SrMg2WN4 [Pmn21]
functional: r2SCAN
E_form: -1.09 eV per atom

C9H14CdKN3O10 [P-1]
functional: r²SCAN+rVV10
E_form: -0.79 eV per atom

Ba3IrO5 [Immm]
functional: r2SCAN
E_form: -2.27 eV per atom

Ca2Al3 [Fdd2]
functional: r2SCAN
E_form: -0.28 eV per atom

InAl2As2Sb [Cm]
functional: PBEsol
E_form: -0.22 eV per atom

lithium tungstate-I
functional: rVV10
E_form: -2.43 eV per atom
lab value: formation enthalpy -1603.7 kJ/mol (hexagonal, 298 K)

Ti3Nb [Pmmn]
functional: r2SCAN
E_form: 0.06 eV per atom

Ru2CoNiAl4 [I4/mmm]
functional: PBEsol
E_form: -0.65 eV per atom

Cs2LiBaBr5 [Cmc2_1]
functional: r²SCAN+rVV10
E_form: -2.11 eV per atom

CZTS (Cu2ZnSnS4) [Pmc2_1]
functional: PET-OMat-S+D3(BJ) (machine-learned potential)
E_form: -0.49 eV per atom
lab value: Cu2ZnSnS4 (I-4): formation enthalpy -468 kJ/mol (at 298 K, by reaction calorimetry from simple sulphides)

HfSSe [P-3m1], randomly substituted solid solution
functional: r²SCAN+rVV10
E_form: -1.67 eV per atom

KZr2Te4 [R-3m]
functional: optB86b-vdW
E_form: -0.96 eV per atom